PBEsol+D3 gives Na₂ZnSnO₄ [C2/m, #12] (remark: doubtful) a hole mass (harmonic mean over directions) of 1.837 m_e. DFT (PBE) gives AgLi3Se2 [R-3m] a hole mass (harmonic mean over directions) of 0.595 m_e. DFT (PBEsol) predicts that InGaB2N4 [I-4] has a hole mass (harmonic mean over directions) of 1.077 m_e, a shear modulus (Hill average) of 150.1 GPa, a Young's modulus (Hill average) of 374.3 GPa, an elastic constant C11 of 440.1 GPa and an elastic constant C12 of 155.5 GPa. DFT (r2SCAN) gives ordered Cd₀.₅Hg₀.₅Te [P3m1, #156] a hole mass (harmonic mean over directions) of 0.096 m_e. DFT (LDA) predicts that Sb2SSeTe [R3m] (-0.75% biaxial strain in the (0001) plane) (remark: doubtful) has a hole mass (harmonic mean over directions) of 0.188 m_e. GLLB-SC gives ordered Cd₀.₅Hg₀.₅S [R3m, #160] a hole mass (harmonic mean over directions) of 0.214 m_e. DFT (PBEsol) gives zincblende boron monophosphide [F4̄3m, #216] a hole mass (harmonic mean over directions) of 0.278 m_e, a shear modulus (Hill average) of 163.7 GPa, a Young's modulus (Hill average) of 371.2 GPa, an elastic constant C11 of 345.8 GPa and an elastic constant C12 of 80.32 GPa. Experimentally, it has a shear modulus of 136 GPa, a Young's modulus of 324 GPa, a C11 of 354 GPa (single crystal, picosecond interferometry at room temperature) and a C12 of 100 GPa (293 K). DFT (LDA) gives rock-salt PbSe [Fm-3m] (+2.25% biaxial strain in the (001) plane, other dimensions held) (remark: doubtful: the gap is so narrow that the bands may be inverted) a hole mass (harmonic mean over directions) of 0.112 m_e. Experiment gives unstrained PbSe (Fm-3m) a hole mass of 0.34 m_e (300 K). DFT (PBEsol) predicts that an atomically thin sheet of HfSSe has a hole mass (harmonic mean over directions) of 0.192 m_e. GLLB-SC predicts that ordered In₀.₅Ga₀.₅N [P3m1, #156] (+2.4% biaxial strain in the (0001) plane) has a hole mass (harmonic mean over directions) of 0.258 m_e. PBE+D3(BJ) gives Mg₂CaHgO₄ [R3m, #160] (at 20 GPa) (remark: doubtful) a hole mass (harmonic mean over directions) of 1.931 m_e. DFT (PBE) predicts that hafnium(IV) silicate [I4₁/amd, #141] has a hole mass (harmonic mean over directions) of 2.216 m_e. PW91 gives rock-salt SrS [Fm-3m] (+1% uniaxial strain along [001]) a hole mass (harmonic mean over directions) of 0.524 m_e. DFT (PBEsol) predicts that ordered Zr₀.₅Ti₀.₅O₂ [Cmmm, #65] (+2% biaxial strain in the (001) plane) has a hole mass (harmonic mean over directions) of 2.528 m_e. DFT (PBE) gives rocksalt rubidium iodide [Fm3̄m, #225] a hole mass (harmonic mean over directions) of 1.097 m_e. DFT (PBEsol) gives HfSnS₄ [I4̄, #82] a hole mass (harmonic mean over directions) of 0.985 m_e, a shear modulus (Hill average) of 6.78 GPa, a Young's modulus (Hill average) of 16.92 GPa, an elastic constant C11 of 17.32 GPa and an elastic constant C12 of 2.58 GPa. DFT (PBEsol) predicts that MgHgS2 [P-4m2] (+2% biaxial strain in the (001) plane) has a hole mass (harmonic mean over directions) of 0.335 m_e, a shear modulus (Hill average) of 16.74 GPa, a Young's modulus (Hill average) of 45.57 GPa, an elastic constant C11 of 89.68 GPa and an elastic constant C12 of 37.68 GPa. optB88-vdW gives Al₃As₂P [Cc, #9] a hole mass (harmonic mean over directions) of 0.288 m_e. DFT (r2SCAN) gives ordered Ge₀.₅Sn₀.₅O₂ [P2₁/m, #11] a hole mass (harmonic mean over directions) of 2.117 m_e. GLLB-SC gives cubic trilithium antimonide a hole mass (harmonic mean over directions) of 0.313 m_e. DFT (PBEsol) predicts that Na₂LiRh₃O₆ [C2/m, #12] (remark: doubtful) has a hole mass (harmonic mean over directions) of 4.771 m_e. DFT (PBE) predicts that ordered Cs₀.₇₅K₀.₂₅F [Pm3̄m, #221] (remark: doubtful) has a hole mass (harmonic mean over directions) of 1.962 m_e. rSCAN predicts that ordered Ga₀.₅Al₀.₅Sb [P4̄m2, #115] (+2.4% biaxial strain in the (001) plane, other dimensions held) has a hole mass (harmonic mean over directions) of 0.092 m_e, an energy relative to the unstrained cell of 12.39 meV/atom and a mean in-plane stress, positive in tension of 2.745 GPa. MS2 gives an atomically thin sheet of tungsten(IV) sulfide (remark: doubtful) a hole mass (harmonic mean over directions) of 0.409 m_e. DFT (PBE) predicts that tetragonal lead(II) titanate (remark: doubtful: it relaxed to a cell whose proportions differ from the given one's by over 8%) has a hole mass (harmonic mean over directions) of 0.594 m_e. mBJ gives ordered Ga₀.₅Al₀.₅P [P3m1, #156] a hole mass (harmonic mean over directions) of 0.397 m_e. DFT (PBEsol) predicts that spinel dimagnesium silicate (remark: doubtful) has a hole mass (harmonic mean over directions) of 7.484 m_e. DFT (PBE) predicts that BaCa3Zn2N4 [Amm2] has a hole mass (harmonic mean over directions) of 0.684 m_e, a shear modulus (Hill average) of 29.58 GPa, a Young's modulus (Hill average) of 77.19 GPa, a highest zone-centre vibration of the computed cell of 670.2 cm⁻¹, an energy of mixing from Ca2ZnN2 and Ba2ZnN2 in the I4/mmm structure of 90.99 meV/atom and a Poisson's ratio (Hill average) of 0.305. optB88-vdW predicts that ordered W₀.₇₅Mo₀.₂₅S₁.₅Se₀.₅ [P3m1, #156] (+1.5% uniaxial strain along [11-20]) has a hole mass (harmonic mean over directions) of 0.782 m_e, an energy relative to the unstrained cell of 2.642 meV/atom and a uniaxial stress, positive in tension of 2.925 GPa. DFT (PBE) gives GeSi₅ [P3m1, #156] (+2% uniaxial strain along [0001], other dimensions held) a hole mass (harmonic mean over directions) of 0.190 m_e, an energy relative to the unstrained cell of 4.554 meV/atom and a uniaxial stress, positive in tension of 3.489 GPa. DFT (PBE) predicts that half-Heusler HfPtGe (+2.4% uniaxial strain along [001], other dimensions held) has a hole mass (harmonic mean over directions) of 0.298 m_e. DFT (PBEsol) gives ordered Cd₀.₇₅Hg₀.₂₅S₀.₅Se₀.₅ [Pmm2, #25] (-0.75% biaxial strain in the (100) plane) a hole mass (harmonic mean over directions) of 0.121 m_e, an energy relative to the unstrained cell of 0.872 meV/atom and a mean in-plane stress, positive in tension of -0.619 GPa.